Q: What does r2SCAN meta-GGA give for Rh<sub>2</sub>PtCu (R3m, rhombohedral)?
A: The Rh 4d orbital occupancy per atom is 8.2, the E<sub>F</sub>-referenced center of mass of the occupied Rh 4d partial DOS is -2.99 eV, the Pt 5d orbital occupancy per atom is 9.0, the E<sub>F</sub>-referenced center of mass of the occupied Pt 5d partial DOS is -3.73 eV, the Cu 3d orbital occupancy per atom is 9.7 and the E<sub>F</sub>-referenced center of mass of the occupied Cu 3d partial DOS is -2.58 eV.

Task: estimate the r²SCAN shifted to the HSE06 gap result for OsGa<sub>2</sub> (Fddd, orthorhombic).
Answer: theoretical E<sub>onset</sub> − E<sub>g</sub> 0.29 eV, direct optical absorption onset E<sub>onset</sub> at 10 μm⁻¹ 1.91 eV, direct-transition absorption coefficient α(589 nm) 30 per μm and photovoltaic efficiency limit of a 0.5 μm film from direct optical transitions 23.4 %

Q: What does r2SCAN meta-GGA give for Zr<sub>4</sub>Cu<sub>2</sub>In<sub>5</sub> (P2/m, monoclinic)?
A: The mean interband ε″ (800–2500 nm) is 29.

Q: What does PBE0 give for the Ca<sub>La</sub>–V<sub>La</sub> complex in rhombohedral perovskite LAO (remark: Ca_La–v_La(-4) may not be converged)?
A: The pair binding energy for Ca<sub>La</sub>′ + V<sub>La</sub>′′′ → (Ca<sub>La</sub>-V<sub>La</sub>)′′′′ (energy released on pairing) is -0.42 eV.

Q: What does r²SCAN, with independent particles give for Ca<sub>7</sub>Pb<sub>3</sub>N<sub>2</sub> (Cmmm, orthorhombic)?
A: The film extinction coefficient at 193 nm is 1.48, the film n at 193 nm is 0.89 and the thickness for OD 3 at 193 nm is 77 nm.

Q: What does r²SCAN+rVV10 give for SiO<sub>x</sub>N<sub>y</sub> glass (N/(N+O) = 0.64) (remark: a learned potential made the glass)?
A: The Cahill-Pohl lower limit to the thermal conductivity at 300 K is 1.5 W/m·K, the Cahill–Pohl κ<sub>min</sub> in the high-temperature limit is 2.1 W/m·K, the longitudinal sound velocity is 9.11 km/s and the v<sub>T</sub> is 5.22 km/s.

Q: What does r2SCAN meta-GGA give for Ca2MoN3 (P-1)?
A: The bulk modulus B<sub>0</sub> is 98 GPa.

Q: What does r2SCAN meta-GGA give for Mg<sub>3</sub>Pd<sub>12</sub>Sb (P4/mmm, tetragonal)?
A: The free-carrier plasma energy without interband screening is 3.67 eV, the smallest eigenvalue of the unscreened plasma frequency tensor is 3.44 eV, the quasi-static Q<sub>LSPR</sub> (−ε<sub>1</sub>/ε<sub>2</sub>) at 633 nm is 0.25, the solar absorptance at zero transmittance is 34 %, the T<sub>lum</sub> (film thickness 10 nm) is 22 % and the hyperbolic spectral bandwidth Δ(ħω) is 0.00 eV.

Q: What does r2SCAN meta-GGA give for Sc4AgGa2Al (R-3m)?
A: The electric field gradient V<sub>zz</sub> at Ag is 0.57 ×10²¹ V/m², the η<sub>Q</sub>(Ag) is 0.00, the electric field gradient V<sub>zz</sub> at Ga is 0.66 ×10²¹ V/m², the η<sub>Q</sub>(Ga) is 0.00, the magnitude of C<sub>Q</sub>(Ga) is 2.74 MHz and the highest nuclear quadrupole resonance frequency of gallium is 1.37 MHz.

Task: estimate the r2SCAN meta-GGA result for hafnium diarsenide (HfAs<sub>2</sub>) (Pnma, orthorhombic) (remark: metallic, and in good metals electrons carry most of the heat).
Answer: B/G 1.51, speed of sound (longitudinal) 4.86 km/s, transverse sound velocity 2.88 km/s, mean sound velocity v<sub>m</sub> 3.19 km/s, Debye temperature θ<sub>D</sub> 358 K and minimal lattice thermal conductivity (k<sub>min</sub>) 0.84 W/m·K

Task: estimate the HSE06 hybrid DFT result for LiTl<sub>2</sub>VCl<sub>6</sub> (C2/m, monoclinic).
Answer: theoretical direct gap E<sub>g</sub>^dir 2.97 eV and theoretical band gap with SOC 2.83 eV

Task: estimate the r²SCAN+rVV10 shifted to the HSE06 gap result for K<sub>3</sub>Ac<sub>2</sub>PuSe<sub>6</sub> (C2/m, monoclinic).
Answer: index of refraction at 589 nm for light polarized perpendicular to the ab-plane 2.05, refractive index n<sub>b</sub> at 589 nm 2.18 and refractive index along the a axis at 589 nm 2.18

Q: What does r2SCAN meta-GGA give for the C<sub>Si</sub>–F<sub>C</sub> complex in 4H-silicon carbide?
A: The ε(3+/2+) − E<sub>v</sub> is 0.49 eV, the ε(2+/+) − E<sub>v</sub> is 1.31 eV, the ε(+/0) − E<sub>v</sub> is 1.61 eV, the ε(0/-) − E<sub>v</sub> is 2.51 eV and the ε(-/3-) − E<sub>v</sub> is 2.58 eV.

Task: estimate the r²SCAN+rVV10 with HSE06 band edges result for H<sub>i</sub> in α-arsenic selenide (in the growth that favours it most).
Answer: formation energy ΔE<sub>f</sub> with the Fermi level at the center of the bandgap 1.48 eV

Task: estimate the r2SCAN meta-GGA result for La<sub>3</sub>IrIn (Cmmm, orthorhombic).
Answer: hyperbolic spectral bandwidth Δ(ħω) 0.00 eV and mean interband ε″ (800–2500 nm) 38

Q: What does r2SCAN meta-GGA give for Zr<sub>2</sub>N<sub>2</sub>Te (Immm, orthorhombic)?
A: The density ρ is 5.71 g/cm3, the decomposition energy ΔE<sub>d</sub> (compound minus competing phases) is 17 meV atom⁻¹ and the atomization energy per atom is 6.27 eV/atom.

Task: estimate the HSE06 hybrid DFT result for Sc<sub>6</sub>SeO<sub>12</sub> (R-3, rhombohedral).
Answer: theoretical bandgap energy 4.55 eV

Q: What does r2SCAN meta-GGA give for a Ta<sub>8</sub>Mn(301) slab (I4/mmm, tetragonal)?
A: The surface energy σ is 2.50 J/m^2.

Task: estimate the r²SCAN+rVV10 result for Si<sub>0.64</sub>B<sub>0.36</sub>O<sub>1.82</sub> glass (remark: a learned potential made the glass).
Answer: density ρ 2.083 g/cm3, Young's modulus 44.232 GPa, average cation coordination number 3.627, average bond length d<sub>avg</sub> 1.545 angstrom and per-atom formation energy -2.820 eV/atom

Task: estimate the r²SCAN shifted to the HSE06 gap result for Sr4AlTaO8 (Cmmm).
Answer: refractive index extrapolated to infinite wavelength 1.92, ε<sub>∞</sub> 3.67, RI at 589 nm 1.95, optical anisotropy Δn in the long-wavelength limit 0.011, 589 nm birefringence 0.014 and Abbe number 38

Task: estimate the HSE06+BSE result for a MgZn<sub>5</sub>O<sub>6</sub>(100) slab (C2/m, monoclinic) (6.4 Å film).
Answer: binding energy E<sub>b</sub> of the lowest-energy direct exciton 0.843 eV

Q: What does r²SCAN+rVV10 give for zirconium triselenide (ZrSe<sub>3</sub>) (P2<sub>1</sub>/m, monoclinic) (at 300 K)?
A: The phonon thermal conductivity is 4.4 W/m·K, the k<sub>L</sub> (no isotope scattering) is 4.4 W/m·K, the κ<sub>L</sub> at 100 nm grain size is 2.9 W/m·K, the lattice thermal diffusivity is 2.7 mm²/s, the ρc_v is 1.63 MJ/(m³ K) and the heat-capacity-weighted anharmonic phonon linewidth as a percentage of frequency is 2.2.
Measurements on it find a thermal conductivity of 5.4 W/(m K) (polycrystal, 82% dense, 300 K, PPMS).

Q: What does r2SCAN meta-GGA give for Hf<sub>4</sub>Pt<sub>3</sub>Au (Pm, monoclinic)?
A: The mean net atomic charge of Hf from Bader analysis is 1.84 e, the mean net atomic charge of Pt from Bader analysis is -1.91 e and the mean net atomic charge of Au from Bader analysis is -1.63 e.

Task: estimate the r²SCAN shifted to the HSE06 gap result for Mg3(BO3)F3 (P63/m).
Answer: refractive index perpendicular to the c axis at 589 nm 1.51 and n<sub>c</sub>(589 nm) 1.48
When Mg3(BO3)F3 (phase not stated) is measured, the refractive index is 1.5086 (at 589 nm, middle principal value) and the refractive index is 1.4858 (at 589 nm, least principal value).